DFT results

formula & space group & system & method & result & measured \\
\hline
Al2AsIn2N2P & No. 25 & -1% biaxial strain in the (100) plane & DFT-HSE06 & lowest zone-center optical phonon frequency (negative if imaginary) 90.03 cm-1 & - \\
antiperovskite Li3OBr & Pm-3m & - & DFT-r2SCAN & V/N 12.3 Å^3/atom & volume = 13.35 Å³/atom (diffraction) \\
La2MgPd4Si3 & P-4m2 & - & DFT-r2SCAN & electric field gradient V_zz at La -5.59 ×10²¹ V/m²; La quadrupolar asymmetry parameter η_Q 0.61; modulus of the lanthanum nuclear quadrupole coupling e²Qq/h 27.8 MHz; highest NQR transition frequency for La 5.73 MHz; electric field gradient V_zz at Mg 1.35 ×10²¹ V/m²; Mg quadrupolar asymmetry parameter η_Q 0.00 & - \\
C10H10FN2O2V & No. 15 & - & r²SCAN+rVV10 & nearest-neighbour bond length d(H–C) 1.08 angstrom; nearest-neighbour bond length d(N–C) 1.34 angstrom; nearest-neighbour bond length d(V–O) 1.62 angstrom; nearest-neighbour bond length d(V–F) 1.83 angstrom & - \\